Calculated properties

Q: What does PBEsol+D3(BJ) give for InGaSe3 in No. 36?
A: The computed bandgap energy is 0.91 eV.

Experimentally, unstrained ZnO (zinc blende, F-43m) has a band gap of 3.27 eV.
Q: What does r2SCAN0 give for B3 ZnO ((110) biaxial strain, ε∥ = +1.6%, ε⊥ = 0)?
A: The computed bandgap energy is 3.27 eV.

Task: estimate the HSE06 result for Rb3U3ZrS8 in No. 166.
Answer: computed bandgap energy 0.00 eV

Experiment gives SbO2 (Pna21) a band gap of 3.26 eV (powder, UV-vis absorption at room temperature).
Task: estimate the BEEF-vdW result for SbO2 in Pna21.
Answer: computed bandgap energy 1.96 eV

Task: estimate the MS-PBEl result for Y5RuAl4 in No. 123 (in the unit cell of Sc5RuAl4).
Answer: computed bandgap energy 0.00 eV

In experiments on MgTe (P63mc), the band gap is 3.49 eV (β, wurtzite, direct).
Q: What does evGW0 give for wurtzite MgTe?
A: The computed bandgap energy is 4.24 eV.

Q: What does r2SCAN give for Zr5Fe in No. 12?
A: The computed bandgap energy is 0.00 eV.

Q: What does r2SCAN-L give for Pd3Ni4 in Imm2 (spins ferromagnetic)?
A: The computed bandgap energy is 0.00 eV.

Q: What does HSE06 give for Hf2VCN2 in Cm (on the lattice of Nb2VCN2)?
A: The computed bandgap energy is 0.00 eV.

Q: What does r2SCAN+U give for WP4O12 in No. 12?
A: The computed bandgap energy is 2.37 eV.

Task: estimate the HSE06 result for K6SnI8 in No. 225.
Answer: computed bandgap energy 3.66 eV

Q: What does PBEsol+DMFT give for NiPtGeO6 in No. 8?
A: The computed bandgap energy is 0.45 eV.

Q: What does r2SCAN give for ZrPdGa2 in No. 62?
A: The computed bandgap energy is 0.00 eV.

Task: estimate the r2SCAN result for LaScAu4In2 in No. 166.
Answer: computed bandgap energy 0.00 eV

Q: What does r2SCAN give for TiNiAl6 in C2/m (C2/m order with 83% unlike pairs)?
A: The computed bandgap energy is 0.00 eV.

As measured, PbSe0.5Te0.5 (alloy, Fm-3m) has a band gap of 0.3 eV (300 K, optical gap).
Q: What does r2SCAN give for ordered PbSe0.5Te0.5 in No. 164?
A: The computed bandgap energy is 1.16 eV.